MgZn2S3 (Cmc2_1, no. 36)
functional: r²SCAN
energy above hull: 17 meV/atom
cohesive energy: 3.45 eV/atom
density: 3.37 g/cm³

NaLaMgH6 (P3, no. 143)
functional: r²SCAN
mean Bader basin volume (Na): 8.9 Å³
mean Bader basin volume (La): 20.5 Å³
mean Bader basin volume (Mg): 5.8 Å³
mean Bader basin volume (H): 10.7 Å³

yttrium sesquisulfide (Fddd, no. 70), (010) surface
functional: r²SCAN
surface ionization energy: 5.54 eV

Rb2OsO2Cl4 (I4/mmm, no. 139)
functional: r²SCAN+rVV10
electrons per atom (filled shells, Rb 4p): 6.0
band centre from the valence band top (filled shells, Rb 4p): -9.31 eV
electrons per atom (filled shells, Os 5d): 5.4
band centre from the valence band top (filled shells, Os 5d): -4.30 eV
electrons per atom (filled shells, O 2p): 4.6
band centre from the valence band top (filled shells, O 2p): -3.24 eV

RuPdPt2 (P4/mmm, no. 123)
functional: r²SCAN
volume: 14.7 Å³/atom

Sr3Ta2O8 (C2/c, no. 15)
functional: an estimate of Ce³⁺'s light (PBEsol ΔSCF and a learned potential's force constants)
estimated Stokes shift of Ce³⁺: 0.42 eV
estimated width of each of Ce³⁺'s two emission bands at 300 K: 271 meV

SrMg2H6 (P-31m, no. 162), Au_Mg, 1 in every 6 substituted
functional: SevenNet-0 (machine-learned potential)
substitution energy: 0.36 eV

Pt2RhGe (P4/mmm, no. 123)
functional: r²SCAN
mean Bader charge (Pt): -0.36 e
mean Bader charge (Rh): -0.01 e
mean Bader charge (Ge): 0.73 e

ordered Hf0.5Ti0.5MoO5 (P-1, no. 2), +1.6% [001] uniaxial strain
functional: RS-DDH
theoretical smallest direct gap: 4.358 eV

neodymium oxide chloride (P4/nmm, no. 129), calculated at 600 K
functional: r²SCAN
median speed (heat carriers along the worst direction): 1.7 km/s
median lifetime (heat carriers along the worst direction): 4.3 ps

hafnium(III) iodide (P6_3/mcm, no. 193)
functional: r²SCAN+rVV10
quadrupole coupling size (I): 323 MHz
highest NQR line (I): 86.9 MHz

AgBiTeSe (P63mc)
functional: r²SCAN+rVV10
field gradient Vzz (Ag): -4.54 ×10²¹ V/m²
field gradient's asymmetry (Ag): 0.00
field gradient Vzz (Bi): -4.19 ×10²¹ V/m²
field gradient's asymmetry (Bi): 0.00
quadrupole coupling size (Bi): 42.8 MHz
highest NQR line (Bi): 7.13 MHz

B31 rhodium monogermanide
functional: r²SCAN
resistivity at 300 K of a square wire 8 nm wide in r2SCAN, with any correction for spin-orbit coupling: 25.6 μΩ cm
Drude lifetime of the electrons at 300 K in r2SCAN, with any correction for spin-orbit coupling: 6.8 fs
phonon-limited resistivity at 77 K by Ziman's formula: 7.95 μΩ cm
plasma energy in r2SCAN, with any correction for spin-orbit coupling: 4.18 eV
rise of the phonon-limited resistivity with temperature at 300 K in r2SCAN, with any correction for spin-orbit coupling: 0.351 % per K
ratio of the highest to the lowest resistivity by direction in r2SCAN, with any correction for spin-orbit coupling: 5.31

FeRu6Ga5 (Cmmm, no. 65)
functional: r²SCAN
bulk modulus: 228 GPa

ScRh4Sn3 (I4/mmm, no. 139)
functional: r²SCAN
mean interband ε2 from 800 to 2500 nm: 38

RuIrCu, (101) thin film, ~10 Å thick, outermost Cu replaced by Ag
functional: GGA-PBEsol
work function: 4.71 eV

YMnRuSi2 (I-4m2, no. 119)
functional: r²SCAN
remark: metallic, and in good metals electrons carry most of the heat
bulk over shear modulus: 1.63
longitudinal sound speed: 6.53 km/s
transverse sound speed: 3.79 km/s
mean sound speed: 4.21 km/s
Debye temperature: 494 K
minimum lattice thermal conductivity: 1.2 W/(m K)

FeIrAl2 (Fm-3m, no. 225)
functional: r²SCAN
unscreened plasma energy of free electrons: 3.99 eV
lowest plasmon: 22.83 eV
plasmonic quality −ε1/ε2 at 633 nm: 0.08
sunlight absorbed by an opaque piece: 44 %
daylight through a 10 nm film: 30 %
mean interband ε2 from 800 to 2500 nm: 29

V2MoZn (P4/nmm, no. 129)
functional: GGA-PBEsol
energy of formation: -0.01 eV/atom

Y2FeC4 (Ibam, no. 72)
functional: r²SCAN
remark: metallic, and in good metals electrons carry most of the heat
bulk over shear modulus: 2.18
longitudinal sound speed: 6.83 km/s
transverse sound speed: 3.65 km/s
mean sound speed: 4.07 km/s
Debye temperature: 517 K
minimum lattice thermal conductivity: 1.4 W/(m K)

BaCoO2 (P3121)
functional: r²SCAN
largest atomic moment: 2.22 μB
magnetisation: 0.00 T
lead of parallel spins over the best other order: -125 meV per magnetic atom

Ti3W2O12 (Pbcn, no. 60)
functional: r²SCAN, quasi-harmonic to first order
thermal expansion along c at 300 K by r2SCAN: -7.7 10⁻⁶/K

CuGa2Te4 (I-42m), started as I-42m
functional: r²SCAN
density: 5.748 g/cm³
mean distance to the nearest neighbour: 2.593 Å
lattice constant a: 5.754 Å
lattice constant c: 12.45 Å
shortest distance from Cu to another atom: 2.579 Å

SrCaGaGeN (P2_1/m, no. 11)
functional: r²SCAN
elastic constant (C44): 34.9 GPa
elastic constant (C55): 35.8 GPa
elastic constant (C66): 34.9 GPa
elastic constant (C15): 5.2 GPa
elastic constant (C25): 5.4 GPa
elastic constant (C35): 10.7 GPa